First-principles data

ZnS<sub>0.969</sub>O<sub>0.031</sub> in F-43m, random mixed crystal
functional: hybrid DFT (HSE06)
theoretical band gap including spin-orbit coupling: 3.13 eV
theoretical band-gap bowing: 6.52 eV

BaWN<sub>3</sub> in P2<sub>1</sub>/c
functional: DFT (r2SCAN)
cell volume per atom: 16.8 Å^3/atom

CaLa<sub>2</sub>Ni<sub>4</sub>Al<sub>2</sub> in C2/m
functional: DFT (r2SCAN)
zz component of the Ca electric-field-gradient tensor in its principal axis system: -3.77 ×10²¹ V/m²
calcium electric field gradient (EFG) asymmetry parameter: 0.17
magnitude of the Ca quadrupole coupling constant: 3.72 MHz
position of the highest-frequency peak in the calcium NQR spectrum: 0.796 MHz
zz component of the La electric-field-gradient tensor in its principal axis system: 6.69 ×10²¹ V/m²
lanthanum electric field gradient (EFG) asymmetry parameter: 0.18

Na2PuBr2Cl4 in C2/m
functional: r²SCAN+U
NN Pu–Cl separation: 2.62 angstrom
NN Pu–Br separation: 2.75 angstrom
NN Na–Cl separation: 2.81 angstrom

Mo<sub>5</sub>Cr<sub>4</sub> in I4/mmm
functional: DFT (r2SCAN)
heat of formation: 0.13 eV/atom

FrMnCmSe<sub>3</sub> in Cmcm
functional: r²SCAN+rVV10
E_above_hull: 0.0 meV atom⁻¹
D<sub>calc</sub>: 6.63 g cm⁻³
net magnetisation: 0.00 μB per formula unit
ΔE<sub>f</sub> with SOC: -1.594 eV/atom

Al<sub>3</sub>CrO<sub>6</sub> in Pc
functional: r²SCAN+U
rms displacement of O along the a axis at 298 K: 0.059 angstrom
square root of the b-axis mean-square displacement of O at 298 K: 0.057 angstrom
rms displacement of O along c at 298 K: 0.059 angstrom

Dy1 Fe2 Si2 in I4/mmm
functional: DFT (r2SCAN)
cell volume per atom: 15.5 Å^3/atom

TiCu<sub>2</sub> in P6/mmm
functional: PET-OMat-S (machine-learned potential)
cell volume per atom: 13.2 Å^3/atom

Fm-3m RbH(100) on Fd-3m MgAl2O4(100)
functional: r²SCAN+rVV10
shortest nearest-neighbour distance across the interface: 1.76 angstrom

Ce2Ag2O2TeS in Imma
functional: DFT-PBEsol
largest single-site spin moment (m<sub>max</sub>): 0.853 μ_B

HfZrSb in P4/nmm
functional: DFT (r2SCAN)
unscreened free-carrier plasma energy ħω_p: 4.04 eV
lowest of the three principal unscreened plasma energies: 2.49 eV
lowest plasmon energy: 17.65 eV
percentage of solar radiation absorbed by an opaque slab: 45 %
daylight transmission at 10 nm thickness: 24 %
spectral width of the indefinite-permittivity range: 0.00 eV

Ti<sub>4</sub>Fe in I4/mmm
functional: DFT (r2SCAN)
Im ε<sub>inter</sub> at ħω = 3 eV: 20
Im ε<sub>inter</sub> at ħω = 5 eV: 7.7

ZnAs<sub>2</sub> (zinc diarsenide) in P4<sub>3</sub>2<sub>1</sub>2
functional: DFT (r2SCAN)
average QTAIM charge of Zn: 0.56 e
average QTAIM charge of As: -0.28 e

Ca2CuAu3Sn4 in P-4m2
functional: DFT (r2SCAN)
Ca-3d N(E<sub>F</sub>) per eV per Ca atom: 0.27
Cu-3d N(E<sub>F</sub>) per eV per Cu atom: 0.13
Au-5d N(E<sub>F</sub>) per eV per Au atom: 0.094
Sn-5s N(E<sub>F</sub>) per eV per Sn atom: 0.061
Sn-5p N(E<sub>F</sub>) per eV per Sn atom: 0.48

ZnMnP in P4/nmm
functional: DFT (LDA)
remark: doubtful: it relaxed to a cell whose proportions differ from the given one's by over 8%
density of states N(E) averaged over approximately E<sub>F</sub> ± 0.2 eV: 0.674 states/eV per atom
spin polarisation in the vicinity of the Fermi level: -10.99 %
largest single-site spin moment (m<sub>max</sub>): 0.280 μ_B

Au<sub>3</sub>AlRh<sub>2</sub>S<sub>6</sub> in C2/m
functional: DFT-PBEsol
longitudinal acoustic velocity (polycrystalline average): 4.499 km/s
transverse acoustic velocity v<sub>T</sub> in polycrystalline form: 2.129 km/s
Debye temperature Θ<sub>D</sub> from the average sound velocity: 269.3 K

InGa7N8 in Cm, N on In's site
functional: hybrid DFT (HSE06)
(+2/+1) double donor level above the valence band: 0.75 eV
(+2/+1) double donor level below the conduction band: 1.94 eV
(+1/0) donor level above the valence band: 1.82 eV
(+1/0) donor level below the conduction band: 0.88 eV

Bi2OS2 in Ibam
functional: r²SCAN+D3(BJ)
mean electronic dielectric constant ε<sub>∞</sub>: 10.77
long-wavelength refractive index n<sub>∞</sub> averaged over polarisation directions: 3.282

AlRhCu<sub>2</sub>Ni<sub>2</sub> in Imm2
functional: DFT-PBEsol
remark: doubtful: the average over energy may be far from the value at the Fermi level itself, and can even change the other way
density of states N(E) averaged over approximately E<sub>F</sub> ± 0.2 eV: 0.868 states/eV per atom

NbAs (niobium arsenide) in I4<sub>1</sub>md, sheared by +3.6% between the [100] and [001] axes
functional: DFT (LDA)
lowest optical-branch frequency at the BZ center (negative for an imaginary mode): 151.7 1/cm

La6IrAg2 in P21/c
functional: DFT (r2SCAN)
heat of formation: -0.32 eV/atom

Au1 Ni4 Tm1(110) slab in F-43m, outermost layer a half layer of Ni, subsurface TmNi2Au
functional: DFT (r2SCAN)
work function Φ: 3.91 eV

GeO<sub>2</sub> (germanium dioxide) in C222<sub>1</sub>
functional: DFT (r2SCAN)
zz component of the Ge electric-field-gradient tensor in its principal axis system: 0.97 ×10²¹ V/m²
germanium electric field gradient (EFG) asymmetry parameter: 0.83
magnitude of the Ge quadrupole coupling constant: 4.59 MHz
position of the highest-frequency peak in the germanium NQR spectrum: 0.720 MHz

C12H14Br2SiZr in C2/c
functional: r²SCAN+rVV10
zz component of the Br electric-field-gradient tensor in its principal axis system: 17.5 ×10²¹ V/m²
bromine electric field gradient (EFG) asymmetry parameter: 0.71
magnitude of the Br quadrupole coupling constant: 130 MHz
position of the highest-frequency peak in the bromine NQR spectrum: 70.5 MHz

ScNi<sub>4</sub>Pt in F-43m
functional: DFT (r2SCAN)
magnetic Curie temperature: 268 K
magnetic transition temperature (MFA): 365 K
paramagnetic Curie–Weiss temperature: 365 K
magnon energy bandwidth: 593 meV

VMo<sub>3</sub> in Fm-3m
functional: DFT (r2SCAN)
r2SCAN square-wire resistivity ρ (w = 8 nm, T = 300 K, any SOC correction included): 14.7 μΩ·cm
Drude relaxation time at 300 K (r2SCAN, with any spin-orbit correction): 17.6 fs
phonon-limited electrical resistivity at 77 K from the Ziman formula: 0.45 μΩ·cm
r2SCAN plasma energy including any spin-orbit correction: 7.54 eV
r2SCAN phonon-limited temperature coefficient of resistivity α at 300 K with any correction for spin-orbit coupling: 0.394 % per K
resistivity anisotropy ρ<sub>max</sub>/ρ<sub>min</sub> (r2SCAN, with any spin-orbit correction): 1.00

InBr2Cl in Cm
functional: r²SCAN + SOC
spin splitting of the valence band: 0.00 meV
conduction band spin-splitting energy: 0.00 meV
conduction-band spin-splitting constant α: 0.13 eV Å

YMg<sub>6</sub>Ag<sub>6</sub> in Immm
functional: DFT (r2SCAN)
zz component of the Y electric-field-gradient tensor in its principal axis system: -1.08 ×10²¹ V/m²
yttrium electric field gradient (EFG) asymmetry parameter: 0.16

CsZn4As3 in P4/mmm
functional: DFT (r2SCAN)
cell volume per atom: 23.3 Å^3/atom
expt.: volume = 23.08 Å³/atom (200 K, diffraction)

MgCr2O4 in Fd-3m
functional: r²SCAN+D3
heat of formation: -2.66 eV/atom
expt.: formation enthalpy = -1784.1 kJ/mol (298 K)

Sc<sub>4</sub>ZrPd in P4/mmm
functional: DFT (r2SCAN)
volume-normalized absorption cross section of a small nanosphere in water (400–700 nm): 23 μm²/μm³
volume-normalized absorption cross section of a small nanosphere in water (700–1350 nm): 6.1 μm²/μm³